First-principles data

Calculations on monoclinic TiSn<sub>3</sub>S<sub>7</sub>Se (Pm) with HSE06+D3 yield an average layer-to-layer distance of 6.059 Å.

With r²SCAN, we obtain for tetragonal ZrTi<sub>2</sub>Sb (P4<sub>2</sub>/mmc) a total magnetic moment per atom of 0.00 μB per atom.

Calculations on Sc substituting for Zr in Hf3Zr3FeBi2 (P31m) (1 in 9) with PET-OMat-S (machine-learned potential) yield an energy of substitution of -0.22 eV.

With r²SCAN+rVV10, we obtain for a MnAl(101) (P4/mmm)/Rb<sub>2</sub>Te(110) (Fm-3m) junction a minimum atom–atom distance between film and substrate of 2.84 Å and an interfacial dipole of 2.54 eV.

Calculations on tetragonal BaCoRuAs<sub>2</sub> (I-4m2) with r²SCAN yield a G-modulus of 47.7 GPa, an E-modulus of 121 GPa, a Poisson ratio (ν) of 0.27, a calculated density of 7.24 g/cm3, a modulus of hydrostatic compression of 84.5 GPa and a universal anisotropy of 0.49.

With r²SCAN+U, we obtain for orthorhombic CuGeO<sub>3</sub> (Pbam) a volume per atom of 12.0 Å³/atom. Experiment gives CuGeO3 (Pmma) a volume of 11.98 Å³/atom (diffraction).

With PET-OMat-S (machine-learned potential), we obtain for rhombohedral Zr<sub>2</sub>Ir<sub>3</sub>Cd<sub>2</sub> (R-3m) ([1-100] axis strained uniaxially by +2.4%) a softest optical mode frequency at q = 0 (negative if unstable) of 61.80 cm^-1.

Calculations on rock salt BaO (Fm-3m) with r²SCAN+D4 yield a volume per atom of 21.1 Å³/atom.

Calculations on rhombohedral Bi<sub>2</sub>SeS<sub>2</sub> (R-3m) with HSE06+D3 yield a theoretical energy gap of 1.23 eV.

Calculations on the 2D heterostructure SiH/In2Se3-tet with HSE06 with r²SCAN's spin-orbit shift yield a theoretical band gap E<sub>g</sub> of the bottom layer of 1.50 eV and a theoretical band gap E<sub>g</sub> of the top layer of 2.91 eV.

Calculations on monoclinic Ag<sub>2</sub>ZnIn<sub>2</sub>S<sub>5</sub> (Cm) with r²SCAN yield a single-axis rms displacement u<sub>rms</sub> (Ag, 0 K) of 0.056 Å, a single-axis rms displacement u<sub>rms</sub> (Zn, 0 K) of 0.051 Å, a single-axis rms displacement u<sub>rms</sub> (In, 0 K) of 0.043 Å and a single-axis rms displacement u<sub>rms</sub> (S, 0 K) of 0.054 Å.

Calculations on monoclinic C<sub>6</sub>H<sub>2</sub>O<sub>2</sub>F<sub>4</sub> (P2<sub>1</sub>/c) with r²SCAN+rVV10 yield a fluorine 2p occupation number per atom of 5.3 and a F 2p-band center vs. VBM (occupied states) of -6.48 eV.

Calculations on hexagonal HfAgSn (P6<sub>3</sub>mc) with MACE-MPA-0 (machine-learned potential) (remark: without LO-TO splitting) yield a top zone-centre optical mode of 187 cm^-1.

With r²SCAN, we obtain for hexagonal LuAlO<sub>3</sub> (P6<sub>3</sub>/mmc) a ΔE(VB1–VB2) of 0.44 eV.

Calculations on La3V2N6 (I4/mmm) with r²SCAN yield a percentage of the positive CTE contribution offset by negative-Grüneisen modes at 300 K (r2SCAN) of 0.00 % and a mean linear thermal expansion coefficient at 300 K within the full quasi-harmonic approximation (r2SCAN) of 9.5 10⁻⁶/K.

Calculations on monoclinic K<sub>5</sub>AmO<sub>6</sub> (C2/m) with r²SCAN yield an electron m* at 6° relative to the a–b plane normal of 20 m_0.

Calculations on triclinic ZrSeSI<sub>2</sub> (P-1) with r²SCAN+rVV10 yield a formation energy from the elements of -1.07 eV per atom.

With r²SCAN, we obtain for tetragonal SrMgIn<sub>6</sub> (P4/mmm) a principal component of the electric field gradient at the strontium site of 2.74 ×10²¹ V/m², a η of the EFG at Sr of 0.00, an absolute value of eQV_zz/h at the strontium nucleus of 20.2 MHz, a highest Sr NQR frequency of 3.37 MHz, a principal component of the electric field gradient at the magnesium site of -0.77 ×10²¹ V/m² and a η of the EFG at Mg of 0.00.

Calculations on In5GaS8 (I-4) (at 6 GPa) with GGA-PBEsol yield a softest optical mode frequency at q = 0 (negative if unstable) of -67.01 cm^-1.

With derived from HSE06, and from the study of self-trapping (r²SCAN+rVV10, with the carrier's self-interaction removed), with any spin-orbit correction, we obtain for triclinic Te<sub>3</sub>SeO<sub>8</sub> (P-1) a theoretical E<sub>g</sub> (incl. any SOC shift) − STH level depth of 2.43 eV.

Calculations on amorphous (Hf<sub>0.47</sub>Si<sub>0.31</sub>Zr<sub>0.22</sub>)O<sub>2</sub> with r²SCAN+rVV10 (remark: a learned potential made the glass; this method failed its lab check; its conductivities tend to be low) yield an Allen-Feldman thermal conductivity at 100 K of 0.358 W m⁻¹ K⁻¹, an Allen-Feldman thermal conductivity at 150 K of 0.497 W m⁻¹ K⁻¹, an Allen-Feldman thermal conductivity at 200 K of 0.601 W m⁻¹ K⁻¹, an Allen-Feldman thermal conductivity at 250 K of 0.676 W m⁻¹ K⁻¹, an Allen-Feldman thermal conductivity at 400 K of 0.804 W m⁻¹ K⁻¹ and an Allen-Feldman thermal conductivity at 500 K of 0.846 W m⁻¹ K⁻¹.

With r²SCAN+rVV10, we obtain for amorphous Si23As17Te60 (remark: a learned potential made the glass) a mass density (ρ) of 4.668 g/cm3, an E-modulus of 18.333 GPa, an average number of nearest neighbors per atom of 2.663, a mean bond length of 2.564 Å and an energy of formation ΔE<sub>f</sub> of 0.045 eV per atom.

Calculations on tetragonal La<sub>4</sub>BiTe<sub>7</sub> (P-4m2) with r²SCAN+rVV10 yield a G-modulus of 30 GPa and an E-modulus of 77 GPa.

With r²SCAN, we obtain for podlesnoite (BaCa<sub>2</sub>(CO<sub>3</sub>)<sub>2</sub>F<sub>2</sub>) a root mean square displacement (RMSD) of F along the crystallographic a axis at 298 K of 0.093 Å, an rms displacement u<sub>rms</sub> of F along [010] at T = 298 K of 0.105 Å and an rms thermal displacement of F atoms parallel to c at 298 K of 0.130 Å.